First-principles data

In the lab, LaCoGe3 (I4mm) shows a volume of 18.67 Å³/atom (diffraction). With r²SCAN, we obtain for LaCoGe3 [Cmmm] a mean atomic volume of 19.4 A^3/atom. Calculations on ordered Mg0.75Zn0.25V2O4 [C2] with r²SCAN+U yield a 1D u_rms(Mg) at 298 K of 0.070 Å, a 1D u_rms(Zn) at 298 K of 0.072 Å, a 1D u_rms(V) at 298 K of 0.062 Å and a 1D u_rms(O) at 298 K of 0.070 Å. With PBEsol, we obtain for Ag2MgI4 [P-42m] (remark: without LO-TO splitting) a highest-frequency Γ mode without LO–TO splitting of 257 1/cm. With r²SCAN+rVV10, we obtain for the MoB2(10-14) [R-3m]/TaN(100) [Fm-3m] interface a work of separation W_sep of 3.24 J/m2, a minimum interfacial distance of 2.22 Å and a contact potential difference of 1.65 eV. With HSE06, we obtain for Li_Cd (site 7 of 7) in Cd7Se5Te2 [R3m] (1 in 21) a calculated occupied-unoccupied gap of 0.000 eV. With PBEsol, we obtain for Cu2TlGaS4 [I-4] a VRH shear modulus G of 28.77 GPa, a Young's modulus (Voigt–Reuss–Hill average) of 76.66 GPa, a C11 of 99.26 GPa, a C12 of 64.31 GPa, a C13 of 64.71 GPa and a C33 of 99.25 GPa. Measurements on BaSnO3 (cubic, Pm-3m) find a density of 7.24 g/cm³ (298 K). Calculations on barium stannate [R-3] with r²SCAN yield a ρ of 6.23 g/cm3, an energy above the convex hull of competing phases of 111 meV per atom and a crystal binding energy relative to isolated atoms of 5.09 eV atom⁻¹. Calculations on Sr3Mn2ScO9 [P-3m1] with r²SCAN+U yield a worst-axis ρ_0λ of 56.0 ×10⁻¹⁶ Ω m² and a charge-current spin polarization P_j of -100 %. With r²SCAN+rVV10 shifted to the HSE06 gap, we obtain for C8H7N3 [P21/c] an optical absorption edge at 1 μm⁻¹ (direct transitions only) of 4.41 eV, a calculated optical absorption onset relative to E_g of 0.00 eV, an optical absorption edge at 10 μm⁻¹ (direct transitions only) of 4.60 eV, a direct absorption coefficient at 589 nm of 0.00 per μm and a photovoltaic efficiency limit of a 0.5 μm film from direct optical transitions of 0.0 %. With r²SCAN with HSE06 band edges, we obtain for N_O in calcium magnesium tungstate [P2_1/c] (site 4e at 0.26 0.72 0.45) (remark: further charges may be stable) a free-to-bound emission linewidth at room temperature (electron capture in charge state 0) of 0.75 eV. With HSE06, we obtain for YZr9O20 [P1] a largest unsigned sphere-projected magnetic moment among oxygen sites of 0.52 Bohr magnetons. Calculations on Cr2GaC MAX phase [P63/mmc] with PBEsol (remark: the magnetic order is undecided) yield a magnetization M of 0.00 Bohr magnetons per atom. Calculations on Na4TeO5 [P-1] with HSE06 yield an optical dielectric constant of 2.77, a refractive index n of 1.67, a birefringence of 0.076, a sub-bandgap reflectance of 0.062 and an electronic dipole polarizability of 10.8 Å³ per formula unit. Calculations on V6Ga2H [P-4m2] with r²SCAN yield a G-modulus of 81 GPa and a Young modulus of 201 GPa. With r²SCAN, we obtain for Ti4Fe5Al [P4/mmm] an ε_1 at 633 nm of 22 and an imaginary part of the relative permittivity at 633 nm of 32. With r²SCAN+rVV10, we obtain for the GeTe(110) [Fm-3m]/CuGaTe2(110) [I-42d] interface a work of separation W_sep of 0.679 J/m2, a minimum interfacial distance of 2.64 Å and an interface dipole potential step ΔV of -0.0422 eV. With PBEsol, we obtain for TaW2Mo8 [C2/m] a lowest zone-centre optic mode frequency (negative when imaginary) of 133.1 1/cm. With r²SCAN, we obtain for Ti3Ni7P4 [C2/m] a ratio of absorption cross-section to particle volume for a small sphere suspended in water at wavelengths of 400 to 700 nm of 13 μm²/μm³ and a ratio of absorption cross-section to particle volume for a small sphere suspended in water at wavelengths of 700 to 1350 nm of 4.4 μm²/μm³. Calculations on ordered Cs2RbSb0.5As0.5 [P-6m2] with r²SCAN+rVV10 yield a m_e* of 0.21 m₀. With r²SCAN, we obtain for Ba2Pt4CuIn3 [P-4m2] a Ba 5p orbital occupancy per atom of 5.9, an occupied Ba 5p band center relative to the Fermi level of -13.48 eV, a Pt 5d orbital occupancy per atom of 9.2, an occupied Pt 5d band center relative to the Fermi level of -2.93 eV, a Cu 3d orbital occupancy per atom of 9.8 and an occupied Cu 3d band center relative to the Fermi level of -2.15 eV. Calculations on the 6H-SiC(0001)/Au3Zn interface with r²SCAN with HSE06 band edges (remark: this method failed its lab check) yield a Φ_Bn of 1.45 eV and a Φ_Bp of 1.46 eV. With r²SCAN with HSE06 band edges, we obtain for Sn_In in indium antimonate [P2_1/c] a (+1/0) donor level above the valence band of 2.71 eV and a (+1/0) donor level below the conduction band of 0.02 eV. With r²SCAN+rVV10, we obtain for C25H35NO4 [P1] a C 2p orbital occupancy per atom of 2.9, an occupied C 2p band center relative to the valence band maximum of -4.98 eV, a H 1s orbital occupancy per atom of 0.7, an occupied H 1s band center relative to the valence band maximum of -5.24 eV, an O 2p orbital occupancy per atom of 4.6 and an occupied O 2p band center relative to the valence band maximum of -4.20 eV. Calculations on LuTaO4 [P2/c] with PBEsol (remark: without LO-TO splitting) yield a highest-frequency Γ mode without LO–TO splitting of 805 1/cm. Calculations on Mg on In's site in InTa(PO4)2(SO4) [Cc] with HSE06 (remark: further charges may be stable) yield a (0/-1) acceptor level above the valence band of 1.09 eV and a (0/-1) acceptor level below the conduction band of 3.96 eV. With PBEsol+DMFT, we obtain for Cs2CaMn2Te4 [C2/m] (remark: not the ground state) a max. long-lived d moment (PM state) of 4.808 Bohr magnetons and a maximum instantaneous local moment of a d shell of 4.828 Bohr magnetons. Calculations on Tm5(BO3)2F9 [C2/c] with r²SCAN yield a mean atomic volume of 10.9 A^3/atom. With r²SCAN+rVV10, we obtain for K3La3ZrSe8 [R-3m] an electron density-of-states effective mass of 0.88 m₀, a N_c at room temperature of 2.1e+19 cm⁻³, an energy separation between the two lowest conduction bands of 0.23 eV, a hole effective mass of 1.1 m₀, a hole DOS mass m_dh of 2.2 m₀ and an effective density of states at the valence band edge at room temperature of 8.2e+19 cm⁻³. With r²SCAN+SOC, we obtain for ZrTe [Fm-3m] a DOS near E_F (about ±0.2 eV) of 1.013 states/eV per atom and a mean Fermi speed of 5.820 10⁵ m/s. With r²SCAN, we obtain for ordered Al0.25Ga0.75Se [C2] a mean atomic volume of 24.1 A^3/atom. With r²SCAN, we obtain for L21 GdAu2In a fractional change in magnetic moment per fractional change in volume of 0.04 and a bulk modulus of elasticity of 97.1 GPa. Calculations on Hf2RhPt [Pmc21] with r²SCAN yield an E_form of -1.05 eV atom⁻¹.